Calculated properties

PBEsol+DMFT gives Co₃Ga₂SnGe (No. 15) a largest persistent d-electron local moment in the paramagnet of 0.282 μ_B, a maximum short-time (τ = 0) d-shell moment of 1.381 μ_B and a ratio of the quasiparticle effective mass to the band mass of 1.482.
r2SCAN+rVV10 predicts that the (110) surface of Mg2TeSe (I-42d) (ending in Mg over TeSe) has a surface formation energy of 0.54 J/m².
r2SCAN meta-GGA predicts that La₂Ir₃PtSn₄ (No. 115) has a per-atom electron population of the occupied La(5d) states of 2.0, a normalized first moment of the occupied La 5d projected density of states about E_F of -2.47 eV, a per-atom electron population of the occupied La(4f) states of 0.2, a normalized first moment of the occupied La 4f projected density of states about E_F of -1.74 eV, a per-atom electron population of the occupied Ir(5d) states of 8.2 and a normalized first moment of the occupied Ir 5d projected density of states about E_F of -2.53 eV.
r2SCAN meta-GGA predicts that Mg₈Au₆Al (No. 221) has a shear modulus G of 28 GPa and a Young's modulus (Y) of 75 GPa.
TM gives BaAg2Sn2 (I4/mmm) (+1.5% biaxial strain in the (100) plane) an average volume per atom of 26.5 Å3/atom. As measured, unstrained BaAg2Sn2 (I4/mmm) has a volume of 26.26 Å³/atom (diffraction).
r2SCAN meta-GGA gives TiTa2Ir3 (Cmmm) a D(E_F) with spin-orbit interaction of 0.64 per eV per atom and a cohesive energy with SOC of 7.21 eV per atom.
r2SCAN meta-GGA gives a neutral Al-on-Hf antisite (site 1 of 2) in Hf₄AlC₂Te (No. 187) (32-site supercell, all Δμ = 0 relative to the elemental phases) a defect formation enthalpy ΔH_f of 2.53 eV.
B3LYP gives Sr₂Sc₃InO₈ (No. 8) (+2.25% (100) biaxial strain) a lowest optical-branch frequency at the BZ center (negative for an imaginary mode) of 59.81 1/cm.
r2SCAN meta-GGA predicts that Cd₄HgS₄Te (No. 44) (-1% (001) biaxial strain) has a lowest optical-branch frequency at the BZ center (negative for an imaginary mode) of 26.44 1/cm.
r2SCAN with spin–orbit coupling gives Cs₃AsO₃ (No. 198) a valence-band spin splitting Δ_v of 0.00 meV and a conduction-electron spin splitting of 1 meV.
r2SCAN+rVV10 and r2SCAN gives AgAlTeSe (No. 24) (remark: signs depend on the cell's orientation) an e14 coefficient of 0.25 C/m2, an e25 coefficient of 0.24 C/m2 and an e36 coefficient of 0.06 C/m2.
r2SCAN meta-GGA gives Sr2P4O12·6H2O (P-1) an effective electron mass at 23° to the b* axis of 0.51 m0, an electron effective mass at 13° from [011̄] of 0.52 m0 and an effective electron mass at 15° to the a direction of 0.53 m0.
r2SCAN with HSE06 band edges predicts that Eu on Hf's site in HfO2 (P42/nmc) (in the growth that favours it most) (remark: further charges may be stable) has a formation energy at the VBM for charge state +3 of 1.97 eV, a formation energy at the VBM for charge state +2 of 2.67 eV, a formation energy at the VBM for charge state +1 of 2.59 eV, a formation energy at the VBM for charge state -1 of 2.96 eV, a formation energy at the VBM for charge state -2 of 7.11 eV and a formation energy at the VBM for charge state -3 of 12.88 eV.
r2SCAN+U predicts that InPuSn₂Cl₈ (No. 2) has a magnetic moment of 0.42 μB per atom.
r2SCAN meta-GGA predicts that Zr₆FeTe₂ (No. 189) has a Zr RMS displacement per axis at 298 K of 0.076 Å, a Fe RMS displacement per axis at 298 K of 0.088 Å and a Te RMS displacement per axis at 298 K of 0.069 Å.
r2SCAN+rVV10 gives Hf₃Te₅ (No. 12) (spin-restricted) a crystallographic density D_x of 8.49 g/cm3, an E_coh of 4.97 eV per atom and a Fermi-level density of states of 0.362 per eV per atom.
r2SCAN meta-GGA predicts that Ca6MgNi (R-3m) has a per-atom electron population of the occupied Ni(3d) states of 9.3 and a normalized first moment of the occupied Ni 3d projected density of states about E_F of -1.93 eV.
r2SCAN meta-GGA predicts that ZrCu₂Ge₂ (No. 139) has a shear modulus G of 40 GPa and a Young's modulus (Y) of 109 GPa.
r2SCAN with HSE06 band edges predicts that a native S interstitial in Sc₃InS₆ (No. 146) (remark: further charges may be stable) has a (0/-2) defect level above the top of the valence band of 2.16 eV and a (0/-2) defect level below the bottom of the conduction band of 0.24 eV.
r2SCAN meta-GGA predicts that Sc₂Rh₅SnSi₂ (No. 127) has a theoretical band gap in the presence of spin-orbit coupling of 0.00 eV.
r2SCAN with spin–orbit coupling gives hole transport in RbH₂PO₄·H₂O (No. 14) (remark: The holes are so heavy that they may hop rather than move in bands, which the calculation assumes) a 300 K Seebeck coefficient when doped to 1e+18 carriers per cubic centimeter of 794 μV K⁻¹, a 300 K Seebeck coefficient when doped to 1e+19 carriers per cubic centimeter of 596 μV K⁻¹, a 300 K Seebeck coefficient when doped to 1e+20 carriers per cubic centimeter of 398 μV K⁻¹ and a 300 K Seebeck coefficient when doped to 1e+21 carriers per cubic centimeter of 201 μV K⁻¹.
CAM-B3LYP+SOC predicts that HgZn₃Se₂Te₂ (No. 160) (+1% uniaxial deformation along [11̄00]) has a theoretical band gap of 2.42 eV.
r2SCAN meta-GGA gives BaNi2Rh (R3m) a Néel point of 282 K, a mean-field ordering temperature of 415 K, a Curie–Weiss θ of 368 K, a magnon bandwidth of 833 meV and a spin-wave velocity v_sw (maximum) of 24 km s⁻¹.
HSE06 hybrid DFT gives CsZr₂(AsO₄)₃ (No. 167) a theoretical band gap of 6.62 eV.